First-principles data

[HSE06] Rb3BiF6 (space group R3): theoretical band gap = 6.26 eV
[HSE06] Mn₂O₃Zn (space group P3̄m1): theoretical minimum direct band gap = 2.50 eV, calculated density = 5.89 g/cm³
[HSE06] B₃Ca₅FO₉ (space group Cm): theoretical band gap = 6.04 eV
[PET-OMAD-S (machine-learned potential)] MgZnO2 (space group P3m1), +1.5% uniaxial strain along [0001]: energy relative to the unstrained structure = 0.929 meV/atom, σ (uniaxial, tension positive) = 1.854 GPa
[PBEsol] CoNi3Si8 (space group Pm-3m): a = 5.354 Å
[PET-OMAD-S (machine-learned potential)] ordered Hg₀.₅Zn₀.₅Se (space group R3m): bulk modulus = 55 GPa
[HSE06 with spin-orbit coupling] Rb2AgTaS4 (space group Fddd): theoretical band gap = 3.52 eV
[MACE-MPA-0+D3(BJ) (machine-learned potential)] TlGaSeTe (space group R3m), sheet, 1 layer: cleaving energy = 0.44 J/m2
[LDA] MoN₂Ti (space group P3̄m1): Fermi velocity averaged over the Fermi surface = 3.823 10⁵ m/s
[LDA] C₂PdRb₂ (space group P3̄m1): cell volume per atom = 24.3 Å³ per atom; vs experimental value: volume 26.30 Å³/atom (diffraction)
[PBEsol] AsBaMg₂Sb (space group C2/m): G_Hill = 29.72 GPa, Hill Young's modulus E_H = 72.65 GPa, maximum zone-centre vibrational frequency of the computational cell = 280.9 cm^-1, energy of mixing ΔE_mix (reference states: BaMg₂Sb₂ and BaMg₂As₂, both in space group P3̄m1) = 14.27 meV/atom, Poisson's ratio from the Hill-averaged bulk and shear moduli = 0.222, longitudinal acoustic velocity (polycrystalline average) = 4.354 km/s
[HSE06] diindium tritelluride (In₂Te₃) (space group R3m): theoretical minimum direct band gap = 1.26 eV; vs experimental value: In2Te3 (F-43m): smallest direct gap 1.14 eV (298 K)